We ran r2SCAN+rVV10 shifted to the HSE06 gap on tetragonal urea (CH$_4$ON$_2$) and found that its refractive index at long wavelengths is 1.56, its electronic permittivity is 2.43, its refractive index at 589 nm is 1.57, its birefringence at long wavelengths is 0.102, its birefringence at 589 nm is 0.105 and its Abbe number is 54. In the lab, CH4ON2 (P-421m) shows a refractive index of 1.484 (at 589 nm, in the basal plane, mineralogical optical data). When Zr$_7$Zn (Fm$\bar{3}$m, no. 225) is calculated with r²SCAN, the formation energy is 0.06 eV per atom. We ran r²SCAN on the (211) facet of willemite-II Si$_3$N$_4$ (I$\bar{4}$3d, no. 220) (remark: may be polar) and found that its surface energy is 3.11 J/m². Experiment gives Si3N4 (phase not stated) a mean surface energy of 1.8 J/m² (clean powder surface). When LiLu$_2$RuO$_6$ (P2$_1$/c, no. 14) (under uniaxial strain of -0.8% in the [010] direction) is calculated with r²SCAN, the magnetic moment is 0.30 μB per atom. When MnF$_4$ (Cmce, no. 64) is calculated with r2SCAN+U+rVV10, the hole mass (along a) is 1.9 m_e, the hole mass (along c) is 8.9 m_e and the hole mass (along b) is 41 m_e. When La8P3Te4Se (R-3m) is calculated with r2SCAN+rVV10, the band centre from the Fermi level (filled shells, Te 5s) is -11.85 eV, the electrons per atom (filled shells, Te 5p) is 4.4, the band centre from the Fermi level (filled shells, Te 5p) is -3.53 eV, the electrons per atom (filled shells, Se 4p) is 4.4 and the band centre from the Fermi level (filled shells, Se 4p) is -4.32 eV. When ilmenite-type MgGeO$_3$ (ε$_{biax}$ = +3% in the (10$\bar{1}$0) plane) is calculated with MACE-MPA-0+D3(BJ) (machine-learned potential), the energy relative to the unstrained cell is 17.29 meV/atom and the mean in-plane stress, positive in tension is 8.895 GPa. When Sc2RuAu (Fm-3m) is calculated with PET-OMAD-S (machine-learned potential), the volume is 17.2 Å³ per atom. When Ru2IrCuAl2 (F222) is calculated with HSE, the calculated band gap is 0.00 eV. When a randomly mixed alloy of BaSrCuO$_3$ (Immm, no. 71) is calculated with HSE, the calculated band gap is 2.78 eV. We ran r²SCAN on CaGaN (P4/nmm) and found that its width of hyperbolic range is 0.70 eV and its mean interband ε2 from 800 to 2500 nm is 8.8. When Hf$_2$Ga$_3$ (P4/m, no. 83) is calculated with r²SCAN, the mean Bader charge (Hf) is 1.11 e and the mean Bader charge (Ga) is -0.74 e.